Within r2SCAN meta-GGA, RbBa2P5O15 (Pc) is found to have a mean electron effective mass of 0.54 m_e.
Within r2SCAN meta-GGA, La8PtCu2 (C2/m) is found to have a formation energy of -0.28 eV/atom.
Within r2SCAN meta-GGA, Li3(B2H7)(BH4)2 (P1) is found to have a density of 0.72 g/cm³, an energy above competing phases of 34 meV/atom and a cohesive energy of 3.23 eV/atom.
Co3NiMn4 (Im-3m) was studied in mBEEF, where its density of states within about 0.4 eV of the Fermi level equals 0.660 states/eV per atom, its spin polarisation near the Fermi level equals 55.42 % and its largest spin moment on one atom equals 3.354 μB.
Within r2SCAN meta-GGA, pyrite-type nickel diselenide is found to have a formation energy of -0.33 eV/atom. When it is measured, the formation enthalpy is -108.9 kJ/mol (298 K, quoted from Gmelin's Handbook of Inorganic Chemistry).
Within OFR2, TaCu2 (Fd-3m) is found to have a density of states within about 0.2 eV of the Fermi level of 1.773 states/eV per atom.
aluminium nitride (F-43m) ([111] axis strained uniaxially by +1.5%) was studied in MEAM (force field), where its energy relative to the unstrained cell equals 1.893 meV/atom and its uniaxial stress, positive in tension equals 3.933 GPa.
Within GGA-PBEsol, Zr2RuIn (P4/mmm) (under an applied pressure of 8 GPa) is found to have a computed band gap of 0.00 eV.
double perovskite Ca2MnReO6 (P21/c) was studied in r2SCAN+U, where its elastic constant (C44) equals 84.2 GPa, its elastic constant (C55) equals 64.3 GPa, its elastic constant (C66) equals 59.8 GPa, its elastic constant (C15) equals 6.2 GPa, its elastic constant (C25) equals -4.6 GPa and its elastic constant (C35) equals 8.6 GPa.
Within TASK, Ca2Hf5O12 (P-1) is found to have a computed excess of the least direct gap over the band gap in TASK of 0.13 eV.
Within anisotropic Eliashberg theory in r2SCAN, NbMoB2 (Amm2) (spin-orbit: if heavy) is found to have a superconducting temperature by anisotropic Eliashberg theory in r2SCAN, with any correction for spin-orbit coupling of 3.8 K.
Within r2SCAN shifted to the HSE06 gap, KMnNpO6 (P312) is found to have a refractive index at 589 nm (across c) of 2.29 and a refractive index at 589 nm (along c) of 1.92.